DFT results

La2ScGaO6 in P21/c was studied in r²SCAN, where its electron effective mass m_e* along the b direction equals 3.2 m₀, its effective mass of electrons at an angle of 7° to the crystallographic c axis equals 4.5 m₀ and its electron effective mass m* along a direction tilted 7° from the reciprocal axis a* equals 11 m₀.
Within r²SCAN+rVV10, ZrS3 on WS2 is found to have a binding energy per unit area of 17.5 meV Å⁻², a vertical distance between the layers of 3.37 Å and a potential step due to the interface dipole of 0.00133 eV.
Within r²SCAN+rVV10, rhombohedral CsK2SbI6 in R3 is found to have a distance to the convex hull of 77 meV atom⁻¹, a cohesive energy of 2.55 eV per atom, a calculated density of 3.72 g/cm3 and a formation energy with SOC of -1.121 eV per atom.
Within r²SCAN, LaNiRhGe2 in P4/nmm is found to have a bare conduction-electron plasma energy E_p of 3.66 eV, a lowest of the three principal unscreened plasma energies of 1.96 eV, a first (lowest) plasmon energy of 15.35 eV, a fraction of incident sunlight absorbed by an opaque specimen of 45 %, a visible transmittance T_vis at a film thickness of 10 nm of 26 % and a spectral width of the indefinite-permittivity range of 0.00 eV.
Within GGA-PBEsol, Fe5SiAs in P4/mmm (-3% biaxial strain in the (001) plane) is found to have a mean density of states in a window of roughly ±0.2 eV centred on E_F of 1.055 states/eV per atom, a spin polarisation in the vicinity of the Fermi level of -70.37 %, a highest spin magnetic moment among all atomic sites of 2.056 μ_B, a strain energy of 2.685 meV atom⁻¹ and a half-trace of the in-plane stress tensor (compression negative) of -0.693 GPa.
Within r²SCAN, Ti6TaRu5 in Immm is found to have a single-crystal elastic constant C11 of 329 GPa, a single-crystal elastic constant C12 of 134 GPa, a single-crystal elastic constant C13 of 172 GPa, a single-crystal elastic constant C22 of 357 GPa, a single-crystal elastic constant C23 of 141 GPa and a single-crystal elastic constant C33 of 323 GPa.
Mn2CrO6 in P42/mnm was studied in r²SCAN+U, where its enthalpy of formation equals -1.90 eV per atom.
Within r²SCAN+D3(BJ)-ATM, monoclinic ScAlO3 (scandium aluminate) in P21/m (remark: doubtful) is found to have a hole eff. mass (directional harmonic avg.) of 2.260 m₀.
O on the Se site (OSe) in trigonal AgInP2Se6 in P-31c was studied in r²SCAN+rVV10 with HSE06 band edges, where its (+1/0) defect level above the top of the valence band equals 0.08 eV and its donor ionization energy (+1/0) equals 1.37 eV.
Within r²SCAN, cubic Ba2YPtO6 in Fm-3m is found to have a d_NN(Pt–O) of 1.98 Å, a d_NN(Y–O) of 2.20 Å and a d_NN(Ba–O) of 2.96 Å.
hexagonal LiBaSb in P63/mmc (T/K = 600) was studied in r²SCAN+rVV10, where its 50% quantile of the κ_L-weighted phonon frequency distribution equals 52 cm⁻¹ and its 90% quantile of the κ_L-weighted phonon frequency distribution equals 85 cm⁻¹.
YNiSn3 in Pbcm was studied in r²SCAN+DMFT at 600 K with a fixed double counting, paramagnetic, where its E_g (DMFT, paramagnetic) equals 0.0 eV, its m*/m_DFT from DMFT equals 1.07, its γ per formula unit (DMFT) equals 5.2 mJ/(mol K²), its largest instantaneous local magnetic moment along one axis from DMFT equals 0.97 μ_B and its largest long-lived local moment along one axis in paramagnetic DMFT equals 0.05 μ_B.
Within r²SCAN, monoclinic Ba2SrWO6 in C2/m is found to have a rate of change of the band gap with pressure of 11.8 meV/GPa, a calculated ∂E_g/∂(ln V) of -1.33 eV, a calculated dE_g^dir/d ln V of -1.96 eV and a K of 113 GPa.
Within r²SCAN, Zn2Si3O8 in P4332 is found to have a calculated density of 4.60 g/cm3 and a cohesive energy of 5.55 eV per atom.
P-type carriers in monteponite (cadmium oxide) was studied in HSE06+SOC, where its S at carrier concentration 1e+18 cm⁻³ and T = 600 K equals 839 μV K⁻¹, its S at carrier concentration 1e+19 cm⁻³ and T = 600 K equals 643 μV K⁻¹, its S at carrier concentration 1e+20 cm⁻³ and T = 600 K equals 445 μV K⁻¹ and its S at carrier concentration 1e+21 cm⁻³ and T = 600 K equals 250 μV K⁻¹.
monoclinic ZrNiPt6 in C2/m was studied in r²SCAN, where its μ_0M equals 0.10 T and its spin polarisation at the Fermi level equals 3 %.
Within r²SCAN, tetragonal VN (vanadium nitride) in I41md is found to have an enthalpy of formation of -1.33 eV per atom. In the lab, VN (Fm-3m) shows a formation enthalpy of -217.9 kJ/mol, or -1.129 eV/atom (298 K, Kubaschewski thermochemical tables).
Within GGA-PBEsol, anti-K2NiF4-type Ca4As2O ((100)-plane biaxial strain: +0.75%) is found to have a hole eff. mass (directional harmonic avg.) of 0.346 m₀, a strain energy of 1.010 meV atom⁻¹ and a half-trace of the in-plane stress tensor (compression negative) of 1.060 GPa.
Within r²SCAN, dissakisite-(La) (CaLaMgAl2Si3O12(OH)) is found to have a root mean square displacement (RMSD) of Ca along the crystallographic a axis at 298 K of 0.092 Å, an rms displacement u_rms of Ca along [010] at T = 298 K of 0.089 Å, a root-mean-square displacement of calcium along the c axis at 298 K of 0.070 Å, a root mean square displacement (RMSD) of La along the crystallographic a axis at 298 K of 0.070 Å, an rms displacement u_rms of La along [010] at T = 298 K of 0.085 Å and a root-mean-square displacement of lanthanum along the c axis at 298 K of 0.067 Å.
Sc3CoBi in P21/m was studied in r²SCAN, where its bulk modulus K equals 64 GPa.
TlAgAcCl5 in C2/c was studied in r²SCAN+rVV10, where its d_NN(Ag–Cl) equals 2.57 Å, its d_NN(Ac–Cl) equals 2.85 Å and its d_NN(Tl–Cl) equals 3.08 Å.
Within r²SCAN+SOC, orthorhombic RhPd14Ag in Amm2 is found to have an orbital moment μ_L of Ag for b-axis magnetisation of 0.004 μ_B and a m_L(Ag) with spins along the c direction of 0.004 μ_B.
Li3Zn2Sn4 in P63/mmc was studied in HSE06+SOC, where its intrinsic Seebeck coefficient at 600 K equals 13 μV K⁻¹ and its intrinsic Seebeck coefficient at 900 K equals 22 μV K⁻¹.
Si0.77B0.23O1.885 glass was studied in r²SCAN with HSE06's shift (remark: a learned potential made the glass), where its calculated Tauc band gap equals 8.385 eV and its RI at 633 nm equals 1.465.
WMo2Te4Se2 in P3m1 was studied in r²SCAN+SOC (remark: The undoped crystal's own electrons and holes change the coefficient by 10 μV/K or more up to 10¹⁹ per cm³ at 600 K and up to 10²⁰ at 900 K, and the second set's often at heavier doping and lower temperature too. Those values, of which some even have their sign reversed, hang on the gap, and on giving electrons and holes the same relaxation time. r2SCAN usually makes a gap too narrow. HSE06 gives these bands a gap of 0.71 eV), where its 300 K conductivity-to-relaxation-time ratio (undoped) equals 0.00021 ×10¹⁸ per Ω m s, its 600 K conductivity-to-relaxation-time ratio (undoped) equals 0.057 ×10¹⁸ per Ω m s and its 900 K conductivity-to-relaxation-time ratio (undoped) equals 0.47 ×10¹⁸ per Ω m s.
Within HSE, Fe on the Ca site (FeCa) in trigonal Sr2CaO3 in P-3m1 is found to have a (+2/+1) defect level above the top of the valence band of 0.29 eV, a (+2/+1) defect level below the bottom of the conduction band of 4.58 eV, a (+1/0) defect level above the top of the valence band of 2.26 eV, a donor ionization energy (+1/0) of 2.61 eV, an acceptor ionization energy (0/-1) of 4.50 eV and a (0/-1) defect level below the bottom of the conduction band of 0.37 eV.
Within r²SCAN, tetragonal Y2Be2SiO7 in P-421m (T/K = 300) is found to have a lattice thermal conductivity κ_L of an individual 100 nm crystallite along the a axis of 4.8 W m-1 K-1, a lattice thermal conductivity κ_L of an individual 100 nm crystallite along the b axis of 4.8 W m-1 K-1 and a lattice thermal conductivity along the c axis within a single 100 nm grain of 4.2 W m-1 K-1.
Within r²SCAN+rVV10, orthorhombic K2VAs2 in Ibam is found to have a spacing between the uppermost valence band and the next one of like spin of 0.10 eV.
A neutral Cr monovacancy (VCr) in trigonal YCrTeO6 in P-31c (Cr-rich growth conditions) was studied in r²SCAN+U, where its ΔE_f equals 8.92 eV.
Within r²SCAN, the orthorhombic SrMg2Au(130) surface in Cmcm is found to have a work function of 3.23 eV.
orthorhombic RbC9 in Cmme was studied in r²SCAN, where its enthalpy of formation equals -0.05 eV per atom.
The (010) surface of Ba3BiRu2O9 in C2/c (ending in half a plane of Ba2Bi2 over O) was studied in r²SCAN, where its magnetic moment within the atomic spheres of the uppermost Ru atoms equals 1.27 μ_B.